Calculations on Cu₂CaGe₂ [No. 129] with r²SCAN yield a nearest-neighbour Cu–Ge distance of 2.39 angstrom and a nearest-neighbour Ca–Ge distance of 3.14 angstrom.

Calculations on NbCuO₃ (010) [No. 14] (2 O termination above O, from the bulk band edges) with r²SCAN yield a valence band maximum below the vacuum level of 5.5 eV.

Calculations on UY₃K₃Se₈ [No. 166] with r²SCAN+rVV10 yield a mean Bader effective charge Q_B of K of 0.81 e, a mean Bader effective charge Q_B of Y of 1.97 e, a mean Bader effective charge Q_B of U of 1.99 e and a mean Bader effective charge Q_B of Se of -1.29 e.

Calculations on Sr2AgAu3Al6 [P-6m2] with r²SCAN yield a formation enthalpy of -0.5 eV atom⁻¹.

With r²SCAN, we obtain for OsRa₂O₄ [No. 139] a calculated bandgap of 0.0 eV.

With r²SCAN + SOC, we obtain for Ni5Pt3 [Cmmm] a magnetization due to electron spin of 0.64 T.

Calculations on CoPt3 [Pm-3m] (spins parallel) with GGA-PBEsol yield an atomic volume of 14 A^3/atom. As measured, CoPt3 (Pm-3m) has a volume of 14.06 Å³/atom (diffraction).

Calculations on Bi₄CaSrO₈ [No. 8] with rev-vdW-DF2 yield a conduction-band effective mass of 0.47 m0.